Task: estimate the EAM (force field) result for Ta4FeCo (I422) (+1.5% shear strain between [110] and [001]).
Answer: lowest zone-center optical phonon frequency (negative if imaginary) 71.14 cm^-1

Task: estimate the r2SCAN+rVV10 result for orthorhombic Te5 Zr1 (#63).
Answer: ρ_calc 5.947 g/cm³, mean distance to the closest neighbouring atom 2.883 Å, a-axis lattice constant 4.010 Å, lattice constant b 14.77 Å, unit-cell parameter c 13.76 Å and average of the 8 shortest interatomic distances from the Zr site 2.976 Å
In the lab, Te5 Zr1 (Cmcm) shows a density of 6.102 g/cm³ (X-ray lattice constants) and a = 3.98, b = 14.5, c = 13.72 Å (orthorhombic Cmcm, earlier experimental structure determination, on the paper's own axes).